First-principles data

We ran r²SCAN on LaNbReO6 (C2/m) and found that its calculated direct gap Eg^dir is 1.14 eV.
When As4 Na7 Ta1 (P-43m) is calculated with HSE, the calculated direct gap Eg^dir is 2.06 eV and the calculated Eg (with SOC) is 1.64 eV.
When C2 Ca1 N4 Pb1 (R-3m) is calculated with HSE, the calculated direct gap Eg^dir is 3.84 eV.
We ran r²SCAN on As1 B1 S4 (I-4) and found that its calculated direct gap Eg^dir is 2.01 eV.
We ran HSE on K2Na8O5 (R-3m) and found that its calculated direct gap Eg^dir is 2.60 eV.
When Cr1 F6 Tl3 (Fm-3m) is calculated with r²SCAN+U, the calculated direct gap Eg^dir is 3.21 eV.
When rock-salt ZnO (Fm-3m) is calculated with HSE, the calculated direct gap Eg^dir is 3.96 eV. Experiment gives ZnO (wurtzite, P63mc) a band gap of 3.2 eV.
We ran HSE06+D3 on F8 O16 Sb2 Te5 (P-1) and found that its calculated direct gap Eg^dir is 3.41 eV, its crystal density is 5.76 g/cm^3 and its ΔE vs. competing phases is 36 meV per atom.
We ran HSE on B1 Ca1 N3 Sr2 (P4/mmm) and found that its calculated direct gap Eg^dir is 1.71 eV.
We ran HSE on Cr1 In1 S3 (R3c) and found that its calculated direct gap Eg^dir is 1.89 eV.
When CsCl-type thallium monochloride is calculated with HSE, the calculated direct gap Eg^dir is 2.73 eV. In experiments on it, the smallest direct gap is 3.41 eV (CsCl structure, 4.2 K, X6+ to X6-).
We ran HSE on BaAgPS4 (I-4) and found that its calculated direct gap Eg^dir is 2.32 eV.
We ran r²SCAN+D4 on Cl3 P1 S1 (Pnma) and found that its calculated direct gap Eg^dir is 3.57 eV.
When Lu2 Sn1 Te4 (Fd-3m) is calculated with HSE, the calculated direct gap Eg^dir is 1.30 eV.
When mercuric molybdate (C2/c) is calculated with HSE, the calculated direct gap Eg^dir is 3.84 eV.
We ran PBE0 on Be1 F4 Li1 Rb1 (Pna21) and found that its calculated direct gap Eg^dir is 9.76 eV, its crystal density is 2.88 g/cm^3 and its ΔE vs. competing phases is -8 meV per atom.
We ran HSE on barium calcium tantalate (P-3m1) and found that its calculated direct gap Eg^dir is 5.02 eV.
When Li1 S2 Y1 (Pnma) is calculated with HSE, the calculated direct gap Eg^dir is 3.21 eV.
When β-tin difluoride is calculated with HSE, the calculated direct gap Eg^dir is 4.87 eV.
When K2Zr2S5 (C2/m) is calculated with HSE, the calculated direct gap Eg^dir is 2.00 eV.
We ran r²SCAN on LiCoN (Pnma) and found that its calculated direct gap Eg^dir is 0.33 eV.
When Cs4 Sn5 (I4mm) is calculated with HSE, the calculated direct gap Eg^dir is 0.43 eV.
We ran HSE on hafnium(IV) oxide (I4/mmm) and found that its calculated direct gap Eg^dir is 6.35 eV. In the lab, HfO2 (monoclinic, P21/c) shows a smallest direct gap of 5.61 eV (powder, 300 K, diffuse reflectance).
When Ni3 Rb2 Se4 (P63/mmc) is calculated with GGA-PBE, the calculated direct gap Eg^dir is 0.61 eV.